Computed values

hexagonal TaV2 [#194]
functional: PBE
calculated density: 10.36 g/cm3
cohesion energy: 6.42 eV/atom
DOS at the Fermi level: 0.89 per eV per atom

Li2MnH4 [Fd-3m]
functional: HSE06
theoretical energy gap: 3.92 eV

zinc-blende BeS [#216], +1.5% uniaxial deformation along [111]
functional: PET-OMAD-S (machine-learned potential)
remark: without LO-TO splitting
highest-frequency Γ mode without LO–TO splitting: 569 1/cm

Heusler MgNi2In [Fm-3m]
functional: PET-OMAD-S (machine-learned potential)
arithmetic mean of the Voigt and Reuss shear moduli: 33.84 GPa
VRH Young's modulus: 92.40 GPa
elastic constant C11: 123.3 GPa
elastic constant C12: 109.9 GPa
elastic constant C44: 83.31 GPa
Voigt-Reuss-Hill Poisson ratio ν_VRH: 0.365

Si7B6O23 [R3]
functional: r2SCAN
E_form: -2.79 eV/atom

trigonal ClRhSe [#156]
functional: vdW-DF3-opt2
calculated density: 5.89 g/cm3
decomposition energy ΔEd (compound minus competing phases): -42 meV/atom

NaSnP [P63mc]
functional: r2SCAN, of the electrons alone, at long wavelengths
refraction index: 3.000
optical anisotropy Δn: 0.603

trigonal SnTe2 [#164]
functional: PBEsol
E_form: -0.13 eV/atom

monoclinic Hg5O3 [#5], temperature: 600, doping: 20
functional: a relaxation time of 10 fs in r2SCAN with spin-orbit coupling
peak thermoelectric power factor (PF) for electrons at 600 K with a constant relaxation time of 10 fs: 10.3 μW/(cm K²)
(S²σ)_max for hole doping (CRTA, τ = 10 fs, T = 600 K): 28.3 μW/(cm K²)

omega-Ti
functional: PET-OMat-S (machine-learned potential)
elastic constant C44: 49.07 GPa
Voigt-Reuss-Hill Poisson ratio ν_VRH: 0.252
aggregate compressional wave velocity VP: 6.400 km/s
polycrystalline transverse sound velocity: 3.685 km/s
Debye temperature ΘD from the average sound velocity: 472.4 K
experimental value: C44 70.5 GPa (300 K, measured polycrystal stiffness); Ti (P63/mmc): Poisson's ratio 0.32 (298 K), longitudinal speed of sound 6.1 km/s (isotropic), transverse speed of sound 3.12 km/s (at room temperature); Ti (α, A3, P63/mmc): Debye temperature 415 K

K2O [P-62m]
functional: the Bethe-Salpeter equation (on r2SCAN's bands)
lowest singlet exciton binding energy from the Bethe–Salpeter equation: 0.569 eV
E(first bright exciton) − E(S1): 0.000 meV
total oscillator strength of the lowest bright exciton: 0.42 per nm³
lowest bright exciton oscillator strength for optimally polarised light: 1.3 per nm³

monoclinic Mg3Pb2S3Se3Sn [#8]
functional: PET-OMat-S (machine-learned potential)
E_form: -0.87 eV/atom